Within r²SCAN, the lithium boride LiB15 (Imma) is found to have an average volume per atom of 7.8 Å3/atom.
the thallium cerium mercury selenide TlCeHgSe3 (Cmcm) was studied in r²SCAN+rVV10, where its average volume per atom equals 28.9 Å3/atom.
Nb2O7SiSr2 (P2_1) was studied in r²SCAN, where its average volume per atom equals 13.6 Å3/atom.
Within r²SCAN, SrCaSSe (R3m) is found to have an average volume per atom of 26.8 Å3/atom.
Within r²SCAN+rVV10, InAlSb2 (I-42d) is found to have an average volume per atom of 31.7 Å3/atom.
RbScGeCl6 (P312) (-0.75% biaxial strain in the (10-10) plane) was studied in MACE-MPA-0 (machine-learned potential), where its average volume per atom equals 32.7 Å3/atom.
the lutetium tantalum selenide LuTaSe4 (P2/c) was studied in HSE06, where its average volume per atom equals 24.5 Å3/atom.
Within r²SCAN, the sodium zirconium fluoride NaZr2F8 (C2/m) is found to have an average volume per atom of 11.8 Å3/atom.
Within HSE06, the cobalt silicide Co2Si (Fm-3m) (-2% biaxial strain in the (001) plane) (remark: doubtful) is found to have an average volume per atom of 13.0 Å3/atom. In experiments on unstrained Co2Si (Pnma), the volume is 10.89 Å³/atom (diffraction).
Within r²SCAN, the niobium platinum silicide NbPtSi (Pnma) is found to have an average volume per atom of 15.2 Å3/atom. In the lab, it shows a volume of 15.00 Å³/atom (diffraction).
the barium tin tungsten oxide BaSnWO6 (P312) was studied in HSE06, where its average volume per atom equals 15.8 Å3/atom.
CsPdGa4Ge2 (P4/mmm) was studied in r²SCAN+rVV10, where its average volume per atom equals 20.9 Å3/atom.